First-principles data

formula	symmetry	case	experimental value	functional	remark	result
Sr3ScHf2As6	C2/m	-	-	r2SCAN+rVV10	-	absolute value of the nuclear quadrupole coupling constant of hafnium 206 MHz; highest nuclear quadrupole resonance frequency of hafnium 44.2 MHz
C16H40CuN14	I4/m	-	-	r2SCAN+rVV10	-	net magnetization 0.019 T
Co2FeTi	P4/mmm	-	-	r²SCAN	-	L* 79; colour parameter a* 0.00; color parameter b* 0.00; CIELAB chroma 0.00
AgMnCr4S8	F-43m	-	-	HSE	-	computed band gap Eg 0.00 eV
NiAs-type BeTe	-	-	-	r²SCAN	-	imaginary dielectric function ε2 (interband only) at 3 eV 12; imaginary dielectric function ε2 (interband only) at 5 eV 11
Bi3Sr9N2	P4/mmm	-	-	r2SCAN+rVV10	-	volume per atom 31.1 A^3/atom
LaInCu2O4	P-3m1	-	-	GGA-PBEsol	-	softest optical mode frequency at q = 0 (negative if unstable) 27.11 cm-1
Pd5AgAu3In	P4/mmm	-	-	r²SCAN	-	magnetic moment 0.00 μB/atom
InHg2Li2	P4/mbm	-	-	r²SCAN	-	density of states at the Fermi level with spin-orbit coupling 0.32 per eV per atom
AgMg2AlTe4	I-42m	Sr on Ag's site, in the growth that favours it most	-	r2SCAN+rVV10 with HSE06 band edges	-	energy of defect formation with the Fermi level at the gap centre 1.65 eV
Ac(100) on a SrSe(100) substrate	-	-	-	r2SCAN+rVV10	this method failed a lab check: work of separation	work of separation 0.643 J/m2
Mg2BN2Br	C2/c	-	-	r²SCAN	-	average frequency weighted by the Mg partial VDOS 275 cm-1; average frequency weighted by the B partial VDOS 778 cm-1; average frequency weighted by the N partial VDOS 592 cm-1; average frequency weighted by the Br partial VDOS 100 cm-1
Pt4MnSr2Ge3	P-4m2	-	-	r²SCAN	-	plasma frequency 3.21 eV; Fermi velocity vF (rms) 4.36 ×10⁵ m/s; ρλ 22.6 ×10⁻¹⁶ Ω m²; plasma frequency along the direction where it is lowest 1.34 eV; largest intraband plasma frequency 3.81 eV; figure of merit ρλ along the optimal transport axis 16.4 ×10⁻¹⁶ Ω m²
InNi2Ti2	P4_2/mnm	-	-	r²SCAN	-	magnetic moment 0.00 μB/atom
LaIrPdSn2	P21/m	-	-	r²SCAN	-	elastic tensor component C11 165 GPa; elastic tensor component C12 80.3 GPa; elastic tensor component C13 114 GPa; elastic tensor component C22 156 GPa; elastic tensor component C23 106 GPa; elastic tensor component C33 142 GPa
SnAlCuS4	Imma	-	-	r²SCAN	-	position of the strongest infrared absorption band 304 cm-1; integrated molar absorption coefficient of the strongest IR band 675 km/mol; ΣI_IR 2785 km/mol; highest polar longitudinal optical phonon frequency 419 cm-1
VTa2ZrS8	P2/m	-	-	HSE03	-	magnetic moment 0.14 μB/atom
In2ZnCl4	C2/m	-	-	r²SCAN	-	CBM effective mass 0.66 mₑ
Zr4Al2CN	P-3m1	-	-	r²SCAN	-	Vzz(N) -0.31 ×10²¹ V/m²; nitrogen electric field gradient (EFG) asymmetry parameter 0.00; absolute value of the nuclear quadrupole coupling constant of nitrogen 0.155 MHz; highest nuclear quadrupole resonance frequency of nitrogen 0.116 MHz
MgTe	R-3m	temperature: 900, bands: hse06, carriers: electrons, doping: 19	-	phonons at Γ and the response to a field (r2SCAN)	-	total (electronic + ionic) dielectric constant passed to AMSET 20.1; effective POP energy 31 meV
AgLa2P2O(40-3) slab	C2/m	top layer P, then O, from the bulk band edges	-	r²SCAN	-	surface electron affinity χ 3.38 eV
Rb2CoBr2F2	C2/m	-	-	HSE	-	computed band gap Eg 4.71 eV
2H-WSe2	-	V(Se)	-	HSE	-	luminescence band width at 300 K for capture of a hole by the defect with charge -1 0.19 eV
Sb3AsO6	Pc	-	-	r2SCAN+rVV10	-	mass density 5.18 g/cm3; E_hull (compound itself excluded from the hull) 34 meV atom⁻¹; cohesive energy of the solid 4.24 eV atom⁻¹
Au2BaSiS4	I222	-	-	r2SCAN+rVV10	-	shear modulus of elasticity 12.6 GPa; Young's modulus 34.0 GPa; Poisson coefficient 0.35; mass density 5.95 g/cm3; bulk modulus of elasticity 36.7 GPa; AU 2.2
NiRb3F7	P4/mbm	-	-	r2SCAN+U	-	∂Eg/∂p -8.2 meV/GPa; computed slope of Eg versus the natural logarithm of volume 0.25 eV; computed slope of the minimum direct gap vs. ln(V/V0) 0.24 eV; bulk modulus of elasticity 30.8 GPa
IrNiKF6	Imma	-	-	r2SCAN+U	-	mean atomic spin moment of nickel including its induced spin density 2 μB
cubic Laves phase Zn2Hf	-	-	volume = 16.34 Å³/atom (diffraction)	r²SCAN	-	volume per atom 16.1 A^3/atom
PrCrO3	Pnma	-	-	r2SCAN+U	-	CBM effective mass 1.10 mₑ
CdCs2H2Br6	C2/m	-	-	r2SCAN+rVV10	-	Vzz(H) 1.70 ×10²¹ V/m²; hydrogen electric field gradient (EFG) asymmetry parameter 0.05; absolute value of the nuclear quadrupole coupling constant of hydrogen 0.118 MHz; highest nuclear quadrupole resonance frequency of hydrogen 0.090 MHz
CoTiZr	P2_1/m	-	-	r²SCAN	-	Vzz(Zr) -8.14 ×10²¹ V/m²; zirconium electric field gradient (EFG) asymmetry parameter 0.20; absolute value of the nuclear quadrupole coupling constant of zirconium 34.7 MHz; highest nuclear quadrupole resonance frequency of zirconium 10.3 MHz; Vzz(Ti) -2.14 ×10²¹ V/m²; titanium electric field gradient (EFG) asymmetry parameter 0.08
ZnBa3Te2O9	P-3m1	-	-	r²SCAN	-	Ba 5p electron count per atom (filled states) 5.9; occupied Ba 5p band center relative to the Fermi level -13.12 eV; Zn 3d electron count per atom (filled states) 9.9; occupied Zn 3d band center relative to the Fermi level -7.14 eV; Te 5s electron count per atom (filled states) 1.1; occupied Te 5s band center relative to the Fermi level -10.09 eV